Experimental results

As2Os (Pnnm, 6 atoms per cell) by measurement -> unit cell volume 100.9 Å³, or 16.82 Å³ per atom
C3H6O2N10 (Pc, 42 atoms per cell, 153 K, diffraction) by measurement -> unit cell volume 437 Å³, or 10.40 Å³ per atom
CsB6H6 (Fm-3, Z = 8, diffraction) by measurement -> unit cell volume 1436 Å³, or 13.80 Å³ per atom
Sr3CoIrO6 (R-3c, hexagonal axes, 66 atoms per cell, 4 K, neutron powder diffraction) by measurement -> unit cell volume 888.5 Å³, or 13.46 Å³ per atom